Computed values

Compound; Space group; Case; observed; Theory; Remark; Result
molybdenum telluride (MoTe2); #186; free-standing 2D crystal, 3 ML; -; LDA; -; energy of cleavage 0.18 J/m²
strontium manganese oxide (Sr4Mn3O10); #139; -; -; r2SCAN+U; -; "distance to the convex hull 20 meV per atom; ρ 5.62 g/cc"
1T-ZrSe2; P-3m1; -; -; PBE0; the highest polar mode's; TO phonon wavenumber at the Brillouin zone centre 260 cm⁻¹
C4H5CoN9; #14; -; volume 10.83 Å³/atom (293 K, diffraction); r2SCAN+rVV10; -; volume 10.3 Å³ per atom